First-principles data

Q: What does r²SCAN give for rhombohedral manganese arsenide (Mn2As3) (R-3c, #167)?
A: The E_hull is 145 meV per atom, the cohesive energy per atom is 3.23 eV per atom, the electronic density of states at the Fermi level N(EF) is 0.35 per eV per atom, the bare linear specific-heat coefficient γb is 4.15 mJ/(mol K²) and the density is 6.30 g/cm³.

Q: What does r2SCAN+U give for triclinic neptunium plutonium oxide (Np6PuO12) (P-1, #2)?
A: The E_hull is 14 meV per atom, the electronic density of states at the Fermi level N(EF) is 0.47 per eV per atom, the bare linear specific-heat coefficient γb is 21.3 mJ/(mol K²), the density is 10.48 g/cm³ and the density of states at the Fermi level with spin-orbit coupling is 0.57 per eV per atom.

Task: estimate the r²SCAN result for orthorhombic Y3MgRhIr2Zn2 (Amm2, #38).
Answer: E_hull 7 meV per atom, cohesive energy per atom 4.81 eV per atom, electronic density of states at the Fermi level N(EF) 0.48 per eV per atom, bare linear specific-heat coefficient γb 10.08 mJ/(mol K²), density 8.68 g/cm³ and heat of formation with spin-orbit effects included -0.715 eV per atom

Task: estimate the r²SCAN result for tetragonal V-Rh-Al compound V2RhAl2 (I4/mmm, #139).
Answer: cohesive energy per atom 4.99 eV per atom, electronic density of states at the Fermi level N(EF) 0.51 per eV per atom, bare linear specific-heat coefficient γb 6.00 mJ/(mol K²) and density 6.27 g/cm³

Q: What does r2SCAN+U give for rhombohedral KNiP3O9 (R3, #146)?
A: The phonon contribution to the entropy (T = 50 K) is 17 J/(mol K), the phonon contribution to the entropy (T = 100 K) is 62 J/(mol K), the phonon contribution to the entropy (T = 200 K) is 155 J/(mol K), the phonon contribution to the entropy (T = 298 K) is 237 J/(mol K), the phonon contribution to the entropy (T = 600 K) is 421 J/(mol K) and the phonon contribution to the entropy (T = 1000 K) is 582 J/(mol K).

Task: estimate the r²SCAN result for tetragonal palladium antimonide (Pd8Sb) (I4/mmm, #139).
Answer: E_hull 1 meV per atom, cohesive energy per atom 4.14 eV per atom, electronic density of states at the Fermi level N(EF) 0.99 per eV per atom, bare linear specific-heat coefficient γb 20.88 mJ/(mol K²), density 11.65 g/cm³ and heat of formation with spin-orbit effects included -0.209 eV per atom

Task: estimate the r²SCAN result for Pt4Ag (I4/mmm).
Answer: E_hull 39 meV per atom, cohesive energy per atom 5.11 eV per atom, electronic density of states at the Fermi level N(EF) 1.13 per eV per atom, bare linear specific-heat coefficient γb 13.25 mJ/(mol K²), density 18.85 g/cm³ and heat of formation with spin-orbit effects included 0.009 eV per atom

Task: estimate the r²SCAN result for Li4Ca3Si2N6 (C2/m).
Answer: phonon contribution to the entropy (T = 50 K) 9 J/(mol K), phonon contribution to the entropy (T = 100 K) 42 J/(mol K), phonon contribution to the entropy (T = 200 K) 135 J/(mol K), phonon contribution to the entropy (T = 298 K) 225 J/(mol K), phonon contribution to the entropy (T = 600 K) 438 J/(mol K) and phonon contribution to the entropy (T = 1000 K) 616 J/(mol K)

Task: estimate the PBEsol+DMFT result for hexagonal Rh-Co compound RhCo7 (P-6m2, #187) (-2.4% biaxial strain in the (11-20) plane).
Answer: linear specific heat coefficient γ 129.92 mJ/(mol K²)

Task: estimate the PBEsol+DMFT result for orthorhombic Ni-In compound Ni5In(100) surface (Cmmm, #65) (3.6 Å film).
Answer: linear specific heat coefficient γ 189.24 mJ/(mol K²)

Task: estimate the r2SCAN, harmonic, at constant volume result for ScBe2C2 (P-3m1) (at: M).
Answer: molar heat capacity at constant volume at 298 K (harmonic, r²SCAN) 80.5 J/(mol K)

Q: What does r²SCAN give for LaNiGe (I41md)?
A: The E_hull is 0.0 meV per atom, the cohesive energy per atom is 4.92 eV per atom, the electronic density of states at the Fermi level N(EF) is 0.75 per eV per atom, the bare linear specific-heat coefficient γb is 5.31 mJ/(mol K²) and the density is 7.08 g/cm³.

Task: estimate the r2SCAN+rVV10 result for cubic francium technetium chloride (Fr2TcCl6) (Fm-3m, #225).
Answer: isochoric molar heat capacity at 50 K 94.5 J/(mol K), isochoric molar heat capacity at 100 K 153.9 J/(mol K), isochoric molar heat capacity at 200 K 198.9 J/(mol K), isochoric molar heat capacity at 298 K 211.5 J/(mol K), isochoric molar heat capacity at 600 K 221.4 J/(mol K) and isochoric molar heat capacity at 1000 K 223.2 J/(mol K)

Q: What does r²SCAN give for hexagonal NaLa2(CO3)3F (P-6m2, #187)?
A: The isochoric molar heat capacity at 50 K is 51 J/(mol K), the isochoric molar heat capacity at 100 K is 141 J/(mol K), the isochoric molar heat capacity at 200 K is 222 J/(mol K), the isochoric molar heat capacity at 298 K is 264 J/(mol K), the isochoric molar heat capacity at 600 K is 336 J/(mol K) and the isochoric molar heat capacity at 1000 K is 371 J/(mol K).

Task: estimate the r²SCAN result for tetragonal Ru-Hf-Ga compound Ru2HfGa (P4/mmm, #123).
Answer: E_hull 16 meV per atom, cohesive energy per atom 6.09 eV per atom, electronic density of states at the Fermi level N(EF) 0.46 per eV per atom, bare linear specific-heat coefficient γb 4.28 mJ/(mol K²), density 12.3 g/cm³ and heat of formation with spin-orbit effects included -0.648 eV per atom

Task: estimate the PBEsol+DMFT result for orthorhombic W-Ru-Co-Ni compound WRuCoNi (Pmmm, #47) (+3% biaxial strain in the (001) plane).
Answer: linear specific heat coefficient γ 17.212 mJ/(mol K²)

Q: What does r²SCAN give for tetragonal Y-Mg-Ni compound Y3MgNi2 (P4/mmm, #123)?
A: The E_hull is 47 meV per atom, the cohesive energy per atom is 4.14 eV per atom, the electronic density of states at the Fermi level N(EF) is 0.76 per eV per atom, the bare linear specific-heat coefficient γb is 10.74 mJ/(mol K²) and the density is 5.10 g/cm³.

Q: What does r²SCAN give for ScHf2Ge2 (P4/mbm)?
A: The E_hull is 73 meV per atom, the cohesive energy per atom is 5.64 eV per atom, the electronic density of states at the Fermi level N(EF) is 0.58 per eV per atom, the bare linear specific-heat coefficient γb is 6.90 mJ/(mol K²), the density is 9.55 g/cm³ and the heat of formation with spin-orbit effects included is -0.743 eV per atom.

Task: estimate the r2SCAN+rVV10 result for monoclinic thallium cerium selenide (Tl5CeSe4) (C2/m, #12).
Answer: E_hull 16 meV per atom, cohesive energy per atom 3.56 eV per atom, electronic density of states at the Fermi level N(EF) 0.24 per eV per atom, bare linear specific-heat coefficient γb 5.7 mJ/(mol K²), density 7.88 g/cm³ and heat of formation with spin-orbit effects included -0.822 eV per atom

Task: estimate the r²SCAN result for Zr2NbMoC4 (R3m).
Answer: E_hull 91 meV per atom, cohesive energy per atom 7.36 eV per atom, electronic density of states at the Fermi level N(EF) 0.28 per eV per atom, bare linear specific-heat coefficient γb 5.28 mJ/(mol K²) and density 7.35 g/cm³

Task: estimate the r²SCAN result for orthorhombic Ba-In compound Ba3In5 (Cmcm, #63).
Answer: E_hull 3 meV per atom, cohesive energy per atom 2.90 eV per atom, electronic density of states at the Fermi level N(EF) 0.38 per eV per atom, bare linear specific-heat coefficient γb 7.12 mJ/(mol K²) and density 5.88 g/cm³

Q: What does harmonic phonons (r2SCAN+U, with PBEsol+U's Born charges) give for orthorhombic manganese chromium oxide (MnCr2O8) (Pnnm, #58)?
A: The r2SCAN+U top-to-bottom frequency ratio of the first phonon gap (1 if gapless) is 1.47, the E_ZPE (r²SCAN+U) is 81.9 meV per atom, the phonon entropy at 298 K calculated with r²SCAN+U is 192 J/(mol K) and the r2SCAN+U harmonic constant-volume heat capacity at 298 K is 190 J/(mol K).

Q: What does PBEsol+DMFT give for tetragonal Au-Ni-Ga compound Au2NiGa (P4/mmm, #123)?
A: The linear specific heat coefficient γ is 7.084 mJ/(mol K²).

Task: estimate the r²SCAN result for orthorhombic rubidium oxide (Rb2O2) (Immm, #71).
Answer: isochoric molar heat capacity at 50 K 34.8 J/(mol K), isochoric molar heat capacity at 100 K 63.2 J/(mol K), isochoric molar heat capacity at 200 K 82.8 J/(mol K), isochoric molar heat capacity at 298 K 89.6 J/(mol K), isochoric molar heat capacity at 600 K 96.4 J/(mol K) and isochoric molar heat capacity at 1000 K 98.4 J/(mol K)

Q: What does PBEsol+DMFT give for γ′-TiCo3 (-0.75% uniaxial strain along [111])?
A: The linear specific heat coefficient γ is 21.360 mJ/(mol K²).

Task: estimate the r²SCAN result for LaTmO3 (Pnma).
Answer: phonon contribution to the entropy (T = 50 K) 11.5 J/(mol K), phonon contribution to the entropy (T = 100 K) 38.0 J/(mol K), phonon contribution to the entropy (T = 200 K) 88.0 J/(mol K), phonon contribution to the entropy (T = 298 K) 126.5 J/(mol K), phonon contribution to the entropy (T = 600 K) 205.5 J/(mol K) and phonon contribution to the entropy (T = 1000 K) 267.5 J/(mol K)

Task: estimate the r2SCAN+rVV10 result for tetragonal ordered Mg0.25Cd0.75Te (I-42m, #121).
Answer: phonon contribution to the entropy (T = 50 K) 19.4 J/(mol K), phonon contribution to the entropy (T = 100 K) 41.4 J/(mol K), phonon contribution to the entropy (T = 200 K) 71.4 J/(mol K), phonon contribution to the entropy (T = 298 K) 90.2 J/(mol K), phonon contribution to the entropy (T = 600 K) 124.4 J/(mol K) and phonon contribution to the entropy (T = 1000 K) 149.8 J/(mol K)

Q: What does r²SCAN give for tetragonal Ti-Mn-Pt compound Ti2MnPt (P4/mmm, #123)?
A: The E_hull is 21 meV per atom, the cohesive energy per atom is 5.18 eV per atom, the electronic density of states at the Fermi level N(EF) is 0.60 per eV per atom, the bare linear specific-heat coefficient γb is 5.68 mJ/(mol K²), the density is 10.06 g/cm³ and the heat of formation with spin-orbit effects included is -0.605 eV per atom.

Q: What does r²SCAN give for orthorhombic Nb-Sn compound Nb6Sn5 (Immm, #71)?
A: The E_hull is 0.0 meV per atom, the cohesive energy per atom is 5.17 eV per atom, the electronic density of states at the Fermi level N(EF) is 0.50 per eV per atom, the bare linear specific-heat coefficient γb is 12.9 mJ/(mol K²), the density is 8.64 g/cm³ and the heat of formation with spin-orbit effects included is -0.184 eV per atom.
As measured, it has a density of 8.6 g/cm³.

Q: What does PBEsol+DMFT give for B20 MnGe (+2% biaxial strain in the (111) plane)?
A: The linear specific heat coefficient γ is 24.06 mJ/(mol K²).
When unstrained MnGe (P213) is measured, the Sommerfeld coefficient is 16 mJ/(mol K²).

Task: estimate the r²SCAN result for MgZnGa5 (P4/mmm).
Answer: E_hull 105 meV per atom, cohesive energy per atom 2.45 eV per atom, electronic density of states at the Fermi level N(EF) 0.36 per eV per atom, bare linear specific-heat coefficient γb 5.95 mJ/(mol K²) and density 5.78 g/cm³

Q: What does r²SCAN give for monoclinic calcium gallium germanide (Ca3Ga2Ge2) (C2/m, #12)?
A: The E_hull is 57 meV per atom, the cohesive energy per atom is 3.46 eV per atom, the electronic density of states at the Fermi level N(EF) is 0.29 per eV per atom, the bare linear specific-heat coefficient γb is 4.83 mJ/(mol K²) and the density is 3.99 g/cm³.